First-principles data

Cu2(HF)2(HF2)F2 in C2/c was studied in r²SCAN+U, where its calculated smallest valence-to-conduction band separation at the same k-point equals 0.19 eV.

Experiment gives CsErZnSe3 (Cmcm) an optical gap of 2.56 eV (for the face normal to the 10.9 Å axis, at an unstated temperature, by optical absorption, on a single crystal). Within r²SCAN0, CsErZnSe3 in Cmcm (remark: 4f levels left out) is found to have a calculated smallest valence-to-conduction band separation at the same k-point of 4.13 eV.

Within HSE, AgIn3Sb2Te2 in P-4m2 is found to have a calculated smallest valence-to-conduction band separation at the same k-point of 0.45 eV.

GeAsP in P1 was studied in HSE, where its calculated smallest valence-to-conduction band separation at the same k-point equals 1.12 eV and its calculated Eg^SOC equals 0.65 eV.

Fr2NaNpCl6 in Fm-3m was studied in r²SCAN+U, where its calculated smallest valence-to-conduction band separation at the same k-point equals 2.78 eV and its calculated Eg^SOC equals 2.66 eV.

rhombohedral Al4C3 in R-3m was studied in GW (G0W0@r²SCAN), where its calculated smallest valence-to-conduction band separation at the same k-point equals 3.11 eV, its quasiparticle residue at the top of the valence band equals 0.78 and its Z factor at the conduction band edge equals 0.81.

ZnRh2Se4 in Fd-3m was studied in HSE, where its calculated smallest valence-to-conduction band separation at the same k-point equals 1.50 eV and its calculated Eg^SOC equals 1.18 eV.

CeCdI6 in P-31m was studied in HSE, where its calculated smallest valence-to-conduction band separation at the same k-point equals 1.66 eV, its calculated Eg^SOC equals 1.43 eV and its calculated minimum direct band gap with spin-orbit coupling equals 1.43 eV.

Within HSE, NaMnGeF5 in C2/c is found to have a calculated smallest valence-to-conduction band separation at the same k-point of 4.90 eV.

Ca4MgAl2Si3O14 in P1 was studied in HSE, where its calculated smallest valence-to-conduction band separation at the same k-point equals 6.36 eV and its calculated Eg^SOC equals 6.03 eV.

Within HSE, Ca2TeO5 in C2/c is found to have a calculated smallest valence-to-conduction band separation at the same k-point of 4.53 eV, a calculated Eg^SOC of 4.24 eV and a calculated minimum direct band gap with spin-orbit coupling of 4.54 eV.

Within HSE, BaAl2Sb2O7 in R32 is found to have a calculated smallest valence-to-conduction band separation at the same k-point of 4.71 eV and a calculated Eg^SOC of 4.37 eV.

Within HSE, gallium(I) chloride in Fm-3m is found to have a calculated smallest valence-to-conduction band separation at the same k-point of 2.29 eV.

MgTiN2 in I4_1/amd was studied in HSE, where its calculated smallest valence-to-conduction band separation at the same k-point equals 0.76 eV, its ρ equals 4.34 g/cm3 and its formation energy ΔEcp relative to the most competing phases equals 44 meV/atom.

Within HSE, Ag2NiF8 in P2_1/c is found to have a calculated smallest valence-to-conduction band separation at the same k-point of 2.30 eV.

Within r²SCANh, ZnMo3O7 in R3 is found to have a calculated smallest valence-to-conduction band separation at the same k-point of 1.75 eV, a calculated Eg^SOC of 1.73 eV, a ρ of 6.28 g/cm3 and a formation energy ΔEcp relative to the most competing phases of 71 meV/atom.

Within r²SCAN, Ca5CAs2 in P2_1/c is found to have a calculated smallest valence-to-conduction band separation at the same k-point of 0.69 eV.

Measurements on CaMoO3 (Pnma) find a density of 5.171 g/cm³ (perovskite type, X-ray cell volume). Within HSE, orthorhombic CaMoO3 is found to have a calculated smallest valence-to-conduction band separation at the same k-point of 1.39 eV, a ρ of 5.17 g/cm3 and a formation energy ΔEcp relative to the most competing phases of 27 meV/atom.

CaAl4Se7 in Pmn2_1 was studied in HSE, where its calculated smallest valence-to-conduction band separation at the same k-point equals 3.56 eV and its calculated Eg^SOC equals 3.52 eV.

La6YBiO12 in R-3 was studied in HSE, where its calculated smallest valence-to-conduction band separation at the same k-point equals 4.40 eV.

Within HSE, CuCd2(AsO4)2 in P-1 is found to have a calculated smallest valence-to-conduction band separation at the same k-point of 3.80 eV.

Within HSE, HgTcO4Cl in C2/m is found to have a calculated smallest valence-to-conduction band separation at the same k-point of 3.86 eV, a calculated Eg^SOC of 3.66 eV and a calculated minimum direct band gap with spin-orbit coupling of 3.82 eV.

Within r²SCAN+rVV10, Tl2InP2S7 in C2/m is found to have a calculated smallest valence-to-conduction band separation at the same k-point of 2.15 eV and a calculated Eg^SOC of 2.04 eV.

Within HSE, Zn3Al2Te6 in R3 is found to have a calculated smallest valence-to-conduction band separation at the same k-point of 2.53 eV, a calculated Eg^SOC of 2.26 eV and a calculated minimum direct band gap with spin-orbit coupling of 2.28 eV.